Calculated properties

Formula  Symmetry  Case  Theory  Remark  Result  experimental value
RbAgS3  C2/c  -  r²SCAN+rVV10 shifted to the HSE06 gap  -  refractive index at 589 nm (at 26° from c) 2.25; refractive index at 589 nm (along b) 2.42; refractive index at 589 nm (at 44° from a) 2.99  -
monoclinic As7 Ga1 In6  Cm, monoclinic  Pb substituting for In (site 6 of 6), sublattice concentration 1/18  DFT (r2SCAN)  doubtful  substitution energy 1.22 eV  -
FeSbF4  C2/m  -  r²SCAN+U  has imaginary modes; may be too low, without LO-TO splitting  highest phonon frequency 515 cm-1  -
3R-AgInO2  -  N substituting for O, equilibrated with the crystal's decomposition phases  r²SCAN with HSE06 band edges  further charges may be stable  formation energy with Fermi level in mid gap 5.07 eV  -
LaMgAl4  P6/mmm  -  DFT (r2SCAN)  -  bulk modulus 67 GPa  -
orthorhombic Ga3 La2 Pd1  Fmmm, orthorhombic  -  DFT (r2SCAN)  -  colour CIELAB (L*) 72; colour CIELAB (a*) 1; colour CIELAB (b*) 2; colour CIELAB (C*) 2  -
monoclinic K1 Li1 Np1 Se3  P2_1/m, monoclinic  -  r²SCAN+rVV10 shifted to the HSE06 gap  -  calculated onset above band gap 0.32 eV; onset of direct absorption at 10 per μm 2.65 eV; direct absorption at 589 nm 0.00 per μm; efficiency of an ideal solar cell 0.5 μm thick by direct absorption 12.9 %  -
rhombohedral Ba1 P2 Ti1  R-3m, rhombohedral  constrained to the BaZrP2 lattice  DFT (r2SCAN)  -  mean distance to the nearest neighbour 2.805 Å; mean distance from the Ti site to its 6 nearest neighbours 2.653 Å  -
rhombohedral Br6 Cs1 Na2 Sb1  R3, rhombohedral  -  r²SCAN+rVV10  -  calculated least direct gap with spin-orbit coupling 3.11 eV  -
orthorhombic Hf1 O8 S2  Pnma, orthorhombic  -  DFT (r2SCAN)  -  elastic constant (C11) 145 GPa; elastic constant (C12) 59.0 GPa; elastic constant (C13) 58.8 GPa; elastic constant (C22) 166 GPa; elastic constant (C23) 54.2 GPa; elastic constant (C33) 135 GPa  -
Se0.75Fe0.25O2  P42/mbc  random alloy  r²SCAN+rVV10  The cell didn't keep the structure that is given, since its atoms moved up to 1.6 Å from their sites, the atoms of one kind of site moved 0.96 Å together and it was strained by 8%, so its values are those of a distorted form  mixing energy 106.5 meV/atom; interaction parameter 1.703 eV per shared site; density 4.07 g/cm³; volume above Vegard's law 7.6 %  -
tetragonal Be1 Cd4 Se5  I-4, tetragonal  p-type conduction  HSE06 with spin–orbit coupling  -  highest power factor over relaxation time (300 K) 7.0 ×10¹⁰ W/(m K² s); highest power factor over relaxation time (600 K) 21 ×10¹⁰ W/(m K² s); highest power factor over relaxation time (900 K) 37 ×10¹⁰ W/(m K² s)  -
hexagonal Mn6 Sn6 Tb1  P6/mmm, hexagonal  -  DFT (r2SCAN)  -  mean Bader charge (Tb) 1.44 e; mean Bader charge (Mn) 0.31 e; mean Bader charge (Sn) -0.55 e  -
orthorhombic Sb1 Sc2 Zn1  Amm2, orthorhombic  -  DFT (r2SCAN)  -  interband ε2 (0.5 eV) 57; interband ε2 (0.75 eV) 27; interband ε2 (1 eV) 14; interband ε2 (1.25 eV) 11; interband ε2 (1.5 eV) 11; interband ε2 (2 eV) 12  -
triclinic Cu1 O3 Se1  P-1, triclinic  -  GW (G0W0 from HSE06)  not the ground state  calculated band gap 4.72 eV  Cu1 O3 Se1 (phase not stated): band gap = 3.9 eV
monoclinic Ni1 Pb1 Zr2  P2_1/m, monoclinic  -  DFT-PBEsol  -  bulk modulus 116 GPa  -
SnClBr3  Cc  on the lattice of PtClBr3  rVV10  -  lowest optical phonon at the zone centre (negative if imaginary) 50.75 cm⁻¹  -
triclinic C1 Ge1 La2 O7  P-1, triclinic  -  DFT (r2SCAN)  -  elastic constant (C24) 5.8 GPa; elastic constant (C25) -8.8 GPa; elastic constant (C26) 10.9 GPa; elastic constant (C34) 16.9 GPa; elastic constant (C35) -4.6 GPa; elastic constant (C36) 2.0 GPa  -
triclinic C8H12CuN6O6  P-1, triclinic  -  r²SCAN+rVV10  -  nearest neighbours (Cu–N) 1.95 Å  -
orthorhombic Mo1 V5 W6  Immm, orthorhombic  -  DFT (r2SCAN)  -  mean Bader basin volume (V) 10.1 Å³; mean Bader basin volume (W) 18.3 Å³; mean Bader basin volume (Mo) 15.0 Å³  -
monoclinic N3 W2  Cm, monoclinic  -  DFT (r2SCAN)  -  density 12.52 g/cm³; energy above competing phases -112 meV/atom; cohesive energy 6.62 eV/atom; states at Fermi level 0.02 per eV per atom  -
amorphous SiLaAlON (27.9 at.% Si, 8.5 at.% La, 4 at.% Al, 29.8 at.% O and 29.8 at.% N)  -  -  r²SCAN+rVV10  a learned potential made the glass  harmonic heat capacity (100 K) 0.182 J/(g K); harmonic heat capacity (150 K) 0.288 J/(g K); harmonic heat capacity (200 K) 0.380 J/(g K); harmonic heat capacity (250 K) 0.458 J/(g K); harmonic heat capacity (300 K) 0.522 J/(g K); harmonic heat capacity (400 K) 0.616 J/(g K)  -
Ta4Co2N  Fd-3m  -  DFT (r2SCAN)  -  shear modulus 121 GPa; Young's modulus 314 GPa; Poisson ratio 0.30; density 14.7 g/cm³; hydrostatic bulk modulus 261 GPa; universal anisotropy index 0.02  -
tetragonal ordered In0.2Al0.8N  I-4m2, tetragonal  -  DFT-PBEsol  -  calculated band gap 2.19 eV  In0.2Al0.8N (alloy, P63mc): band gap = 4.44 eV (film, in the basal plane, 300 K, spectroscopic ellipsometry)
P63/mmc AlTi4N3(0001) on Pca21 ZrO2(210)  -  -  r²SCAN+rVV10  -  shortest distance across 2.10 Å; interface dipole 1.82 eV  -
orthorhombic Al2 Cu1 W1  Cmmm, orthorhombic  -  DFT (r2SCAN)  -  field gradient Vzz (Al) -3.98 ×10²¹ V/m²; field gradient's asymmetry (Al) 0.79; quadrupole coupling size (Al) 14.1 MHz; highest NQR line (Al) 3.86 MHz  -
rhombohedral Ga1 Mg3 Pd3  R-3m, rhombohedral  -  DFT (r2SCAN)  -  bulk modulus 96 GPa  -
rhombohedral Cd1 In4 S1 Sb4  R3m, rhombohedral  -  r²SCAN+rVV10  -  interband ε2 (3 eV) 9.9; interband ε2 (5 eV) 9.3  -
TiCo4Al3  R-3m  -  DFT (r2SCAN)  -  density 6.39 g/cm³; energy above competing phases 20 meV/atom; cohesive energy 4.85 eV/atom; states at Fermi level 0.31 per eV per atom  -
triclinic C20H24N2O6  P-1, triclinic  -  r²SCAN+rVV10  -  electron effective mass 3.40 m_e  -
hexagonal LaGa2(10-11)/tetragonal SrS2(112) interface  -  -  r²SCAN+rVV10  this method failed a lab check: work of separation  work of separation 1.58 J/m²  -
orthorhombic Rh4 Sb4 Sr3  Immm, orthorhombic  -  DFT (r2SCAN)  -  states at the Fermi level per eV per atom of its element (Sr 4d) 0.31; states at the Fermi level per eV per atom of its element (Rh 4d) 0.77; states at the Fermi level per eV per atom of its element (Sb 5s) 0.016; states at the Fermi level per eV per atom of its element (Sb 5p) 0.47  -